crystal  space group  case  theory  Sommerfeld coefficient [mJ/(mol K²)]  lab value
V₃TaN  Pm3̄m  -  PBEsol+DMFT  16.335  -
ZnTi₂O₄  Fd3̄m  +2% (111) biaxial strain, out-of-plane dimension fixed  PBEsol+DMFT  29.176  -
VMo₄GeSi₂  I4/mcm  (101) face, 4.3 Å slab  PBEsol+DMFT  10.928  -
HgNi  Pm3̄m  biaxial ε_∥ = -0.75%, (001) plane  PBEsol+DMFT  4.098  -
Pt₇Pd  Fm3̄m  biaxial ε_∥ = +1.5%, (001) plane  PBEsol+DMFT  35.760  -
Hf₂PdSb₃  P4̄m2  -  PBEsol+DMFT  6.618  -
LaFeSi₃  I4mm  -  PBEsol+DMFT  5.915  -
orthorhombic Cr₂B  -  -  PBEsol+DMFT  8.331  Sommerfeld coefficient = 11.1 mJ/(mol K²) (from 2 to 10 K, from the heat capacity, on a polycrystal)
VGaFe₂  P4/mmm  in the VGaRu₂ lattice  PBEsol+DMFT  6.188  -
LaTaNbIr₂  F222  -  PBEsol+DMFT  8.120  -
B19 VPt  Pmma  -  PBEsol+DMFT  6.564  -
Nb₃Co₄Ag  P3m1  -  PBEsol+DMFT  74.440  -
Pd₃Sn  Fm3̄m  in the Cu₃Sn lattice  PBEsol+DMFT  3.008  -
W₂CrSi₂C₅  P3m1  -  PBEsol+DMFT  16.68  -
ScNbC₂  P6₃/mmc  -  PBEsol+DMFT  1.468  -
orthorhombic LaTiO₃  Pnma  -  PBEsol+DMFT  12.180  -
HfTa₂Nb₂  -  thin film exposing the (0001) face, ~10 Å thick, indexed on the ordered crystal's axes, outermost Ta replaced by V  PBEsol+DMFT  43.710  -
AlB2-type NbB₂  P6/mmm  sheared by +4.5% between the [112̄0] and [0001] axes  PBEsol+DMFT  2.538  unstrained NbB2 (P6/mmm): Sommerfeld coefficient = 2.331 mJ/(mol K²)
Co6CAs2  P-31m  at 10 GPa  PBEsol+DMFT  49.131  -
La2Rh2Ag  P2/m  -2.4% biaxial strain in the (001) plane  PBEsol+DMFT  6.830  -
CoPt₄  I4/m  -  PBEsol+DMFT  57.90  -
FeAl  Imma  biaxial ε_∥ = +3%, (001) plane  PBEsol+DMFT  35.66  -
NbRh3Al2  P4/mmm  -  PBEsol+DMFT  5.472  -
Fe₅SbAs₃  Imm2  sheared by +2.25% between the [001] and [100] axes  PBEsol+DMFT  93.15  -